[r2SCAN+rVV10] Ibam Ba2ZnSb2(110) on I-42d CuInSe2(101): ideal work of separation = 0.765 J m⁻², minimum atom–atom distance between film and substrate = 2.63 Å, interface dipole = -2.82 eV
[PBEsol, at 300 K with vibrations, on the crystal relaxed again in that] fcc rhodium metal: atomic volume = 14 Å3/atom; vs experimental value: volume 13.75 Å³/atom (diffraction)
[r2SCAN] EuPdAt4O12 (space group C2): Eu-site Vzz = -16.7 ×10²¹ V/m², η of the EFG at Eu = 0.79, magnitude of e²qQ/h at the Eu site = 365 MHz, highest pure quadrupole resonance frequency of europium = 100 MHz
[r2SCAN+rVV10] CaGaAlSe4 (space group P4/nbm, #125): elastic stiffness constant C11 = 54.4 GPa, elastic stiffness constant C12 = 32.0 GPa, elastic stiffness constant C13 = 19.8 GPa, elastic stiffness constant C33 = 117 GPa, elastic stiffness constant C44 = 24.1 GPa, elastic stiffness constant C66 = 25.4 GPa
[r2SCAN+rVV10] La5Se6 (space group C2/m, #12): G-modulus = 30.2 GPa, Young's modulus = 77.1 GPa, Poisson coefficient = 0.28, crystallographic density Dx = 5.81 g/cm3, B = 57.6 GPa, AU = 2.1
[HSE06] Au2(Se2O5)(SeO3)2 (space group C2/c, #15), S substitutional on O, Wyckoff position 8f (0.1, 0.01, 0.5): ε(+2/0) − Ev = 1.28 eV, Ec − ε(+2/0) = 1.70 eV
[r2SCAN with HSE06 band edges] Ba2(BO3)Br (space group P-3m1, #164), Se substitutional on Br, in the growth limit that most favours this defect (remark: further charges may be stable): E_f(q = 0, EF = E_VBM) = 0.85 eV, E_f(q = -1, EF = E_VBM) = 2.24 eV
[r2SCAN+U] BaCo2V2O8 (space group R-3): energy above the hull (EAH) = 8 meV/atom, crystallographic density Dx = 4.82 g/cm3